DFT results

compound; space group; system; method; remark; result; experiment
corundum-type chromia; -; -; GW (G₀W₀@r2SCAN); -; "computed smallest valence-to-conduction band separation at the same k-point 3.51 eV; computed band gap including spin-orbit coupling 3.45 eV; quasiparticle weight at the valence band maximum 0.70; quasiparticle renormalization factor Z at the CBM 0.70"; "band gap = 3.4 eV; Cr2O3 (corundum, R-3c): smallest direct gap = 3.2 eV (film, 300 K, UV-Vis-IR absorption)"
Cs₂AgAsSe₄; P1̄, no. 2; -; r2SCAN+rVV10; -; computed smallest valence-to-conduction band separation at the same k-point 1.19 eV; -
PbAl₂I₂Br₆; C2/m, no. 12; -; hybrid DFT (HSE06); -; "computed smallest valence-to-conduction band separation at the same k-point 3.98 eV; computed band gap including spin-orbit coupling 3.12 eV; computed minimum direct band gap with spin-orbit coupling 3.15 eV"; -
CdMn₃I₈; R3̄m, no. 166; -; hybrid DFT (HSE06); -; "computed smallest valence-to-conduction band separation at the same k-point 2.68 eV; computed band gap including spin-orbit coupling 2.39 eV"; -
C₁₆H₁₂MnN₂O₄; P1̄, no. 2; -; hybrid DFT (HSE06); -; computed smallest valence-to-conduction band separation at the same k-point 2.68 eV; -
Cd₂ZnO₃; Cmc2₁, no. 36; -; hybrid DFT (HSE06); -; "computed smallest valence-to-conduction band separation at the same k-point 1.42 eV; computed band gap including spin-orbit coupling 1.40 eV; mass density 6.38 g cm⁻³; energy relative to the most stable decomposition products 14 meV atom⁻¹"; -
GaCl₃ (gallium trichloride); C2/m, no. 12; -; hybrid DFT (HSE06); -; "computed smallest valence-to-conduction band separation at the same k-point 5.61 eV; computed band gap including spin-orbit coupling 5.60 eV"; -
Ba5BiSbO2; P4/mmm; -; hybrid DFT (HSE06); -; "computed smallest valence-to-conduction band separation at the same k-point 0.82 eV; computed band gap including spin-orbit coupling 0.52 eV; computed minimum direct band gap with spin-orbit coupling 0.52 eV"; -
S (sulfur); C222₁, no. 20; -; hybrid DFT (HSE06); -; "computed smallest valence-to-conduction band separation at the same k-point 2.80 eV; computed band gap including spin-orbit coupling 2.60 eV"; S (orthorhombic, Fddd): band gap = 2.6 eV
Ag₂HgSiTe₂Se₂; C2, no. 5; -; HSEsol; -; "computed smallest valence-to-conduction band separation at the same k-point 1.18 eV; computed band gap including spin-orbit coupling 1.02 eV; mass density 6.42 g cm⁻³; energy relative to the most stable decomposition products 54 meV atom⁻¹"; -
InSbSe; P3m1, no. 156; -; r2SCANh; -; "computed smallest valence-to-conduction band separation at the same k-point 0.87 eV; computed band gap including spin-orbit coupling 0.72 eV; mass density 5.24 g cm⁻³; energy relative to the most stable decomposition products 12 meV atom⁻¹"; -
Rb2UO2Cl4; C2/m; -; hybrid DFT (HSE06); -; "computed smallest valence-to-conduction band separation at the same k-point 4.07 eV; computed band gap including spin-orbit coupling 3.75 eV; computed minimum direct band gap with spin-orbit coupling 3.75 eV"; -
Li₂HoIO₆; R3̄, no. 148; -; hybrid DFT (HSE06); 4f levels left out; "computed smallest valence-to-conduction band separation at the same k-point 5.12 eV; computed band gap including spin-orbit coupling 4.92 eV; computed minimum direct band gap with spin-orbit coupling 5.12 eV"; -
K₂CdHBr₅; Cmc2₁, no. 36; -; hybrid DFT (HSE06); -; "computed smallest valence-to-conduction band separation at the same k-point 3.96 eV; computed band gap including spin-orbit coupling 3.88 eV"; -
Cs2Co3F8; C2/m; -; hybrid DFT (HSE06); -; computed smallest valence-to-conduction band separation at the same k-point 4.87 eV; -
PbLa₂Br₂; R3̄m, no. 166; spin polarization neglected; r2SCAN+rVV10; -; computed smallest valence-to-conduction band separation at the same k-point 0.72 eV; -
CuReO₄ (copper(I) perrhenate); I4₁cd, no. 110; -; hybrid DFT (HSE06); -; "computed smallest valence-to-conduction band separation at the same k-point 2.67 eV; computed band gap including spin-orbit coupling 2.59 eV; computed minimum direct band gap with spin-orbit coupling 2.59 eV"; -
HfZrO₄ (HZO); I4₁/a, no. 88; -; GW (G₀W₀@r2SCAN); -; "computed smallest valence-to-conduction band separation at the same k-point 6.47 eV; quasiparticle weight at the valence band maximum 0.78; quasiparticle renormalization factor Z at the CBM 0.82; computed band gap including spin-orbit coupling 6.43 eV; computed minimum direct band gap with spin-orbit coupling 6.47 eV"; -
NaHoS₂; R3̄m, no. 166; -; hybrid DFT (HSE06); 4f levels left out; computed smallest valence-to-conduction band separation at the same k-point 4.14 eV; -
CsSrMnCl₆; C2, no. 5; -; hybrid DFT (HSE06); -; computed smallest valence-to-conduction band separation at the same k-point 2.07 eV; -
Ga₄SnS₄; Pa3̄, no. 205; -; HSEsol; -; "computed smallest valence-to-conduction band separation at the same k-point 2.80 eV; computed band gap including spin-orbit coupling 2.73 eV; mass density 4.44 g cm⁻³; energy relative to the most stable decomposition products -3 meV atom⁻¹"; -
K2RuO4; Pnma; -; hybrid DFT (HSE06); -; computed smallest valence-to-conduction band separation at the same k-point 2.66 eV; -
Y₂OS₂; Pnma, no. 62; -; hybrid DFT (HSE06); -; "computed smallest valence-to-conduction band separation at the same k-point 2.44 eV; computed band gap including spin-orbit coupling 2.40 eV"; -
PbSnCl₂F₄; Cm, no. 8; -; hybrid DFT (HSE06); -; computed smallest valence-to-conduction band separation at the same k-point 5.22 eV; -
Ba7CoV6O21Cl4; Cmcm; -; hybrid DFT (HSE06); -; computed smallest valence-to-conduction band separation at the same k-point 3.94 eV; -
Na₃Co(CO₃)₂Cl; Fd3̄, no. 203; -; hybrid DFT (HSE06); -; computed smallest valence-to-conduction band separation at the same k-point 4.49 eV; -
TlMgPS₄; P2₁/m, no. 11; -; hybrid DFT (HSE06); -; "computed smallest valence-to-conduction band separation at the same k-point 2.82 eV; computed band gap including spin-orbit coupling 2.65 eV; computed minimum direct band gap with spin-orbit coupling 2.71 eV"; -
C7H15F6N2O2P; P21; -; hybrid DFT (HSE06); -; "computed smallest valence-to-conduction band separation at the same k-point 6.42 eV; computed band gap including spin-orbit coupling 6.42 eV"; -
Hf3N4; Fd-3m; -; hybrid DFT (HSE06); -; "computed smallest valence-to-conduction band separation at the same k-point 2.09 eV; computed band gap including spin-orbit coupling 1.94 eV; computed minimum direct band gap with spin-orbit coupling 2.07 eV"; "Hf3N4 (I-43d): band gap = 2.05 eV (soft X-ray absorption and emission spectroscopy); Hf3N4 (cubic (c-Hf3N4), I-43d): band gap = 1.8 eV"
AgTi4(PO4)6; P-1; -; hybrid DFT (HSE06); -; computed smallest valence-to-conduction band separation at the same k-point 1.31 eV; -
KCa₇Si₃O₁₂F₃; P31c, no. 159; -; hybrid DFT (HSE06); -; "computed smallest valence-to-conduction band separation at the same k-point 6.62 eV; computed band gap including spin-orbit coupling 6.58 eV"; -
RaPuCl₆; R3̄, no. 148; -; hybrid DFT (HSE06); -; computed smallest valence-to-conduction band separation at the same k-point 2.93 eV; -